Formula; Symmetry; measured; Theory; Remark; Result
AcPa2NpO8; I-4m2; -; r2SCAN; -; computed least direct gap 0.24 eV
Cs2PbCe2Se6; C2/m; -; HSE06; -; "computed least direct gap 1.68 eV; computed band gap with spin-orbit coupling 1.48 eV; computed least direct gap with spin-orbit coupling 1.51 eV"
silica (SiO2); P6522; "SiO2 (P42/mnm): optical gap 8.75 eV (single crystal, 290 K, optical absorption threshold); SiO2 (quartz, P3121): band gap 9.0 eV (approximate)"; HSE06; -; "computed least direct gap 7.54 eV; computed band gap with spin-orbit coupling 7.39 eV"
neodymium heptatantalate (NdTa7O19); P-6c2; -; HSE06; 4f levels left out; "computed least direct gap 4.77 eV; computed band gap with spin-orbit coupling 4.61 eV; computed least direct gap with spin-orbit coupling 4.64 eV"